Computed values

## Hf2W2SiH5 (#129), metal: Li, role: anode, start: crystal
r2SCAN results
remark: the crystal is unstable
average voltage vs. Li down to 0.05 V: 0.78 V

## ordered Mg2Sn0.25Si0.75 (#221)
PBE results
cell volume per atom: 22.6 Å³/atom

## zincblende GaAs
PBE0 results
calculated Eg (direct): 2.062 eV
experiment: band gap = 1.43 eV (sphalerite, at Γ)

## CaP (#189)
r²SCAN+rVV10 results
cell volume per atom: 23.9 Å³/atom

## SrTiO3 (#160)
PBEsol results
remark: doubtful
static dielectric constant κ: 372.4
experiment: SrTiO3 (Pm-3m): static permittivity = 310 (300 K, at 10-1000 GHz)

## ZnTlInO4 (#160)
r2SCAN results
E_form: -1.34 eV atom⁻¹

## PdInGaTe4 (#82), gap: own, wavelength: 589, thickness: 500
r²SCAN+rVV10 with independent particles and r²SCAN+rVV10's gap, where absorption reaches 1 per μm results
remark: by direct transitions alone, 0.27 eV above the indirect gap
optical absorption edge taken at α = 1 μm⁻¹: 1.37 eV

## cubic Laves phase LuCo2 (#227)
r2SCAN results
D_calc: 11.08 g cm⁻³
cohesive energy: 4.79 eV atom⁻¹
D(EF): 1.065 per eV per atom

## PtCuBe2 (#123)
r²SCAN+rVV10 results
net spin moment: 0.00 μB/atom

## BaHSBr (#186)
r²SCAN+rVV10 results
remark: without LO-TO splitting
ω_max(Γ): 2698 cm-1

## half-Heusler ScNiSb, (111) plane strained biaxially by -0.5%
PBEsol results
a: 6.022 Å
D_calc: 6.855 g cm⁻³
average nearest-neighbor distance ⟨dNN⟩: 2.604 Å
shortest Sc nearest-neighbour distance: 2.604 Å
longest center-to-vertex distance in the Sc coordination polyhedron: 2.621 Å
strain perpendicular to the (111) plane: 0.331 %
experiment: unstrained ScNiSb (F-43m): a = 6.07 Å (X-ray diffraction)

## MgCdBeS3 (#156)
PET-OMAD-S (machine-learned potential) results
cell volume per atom: 20.3 Å³/atom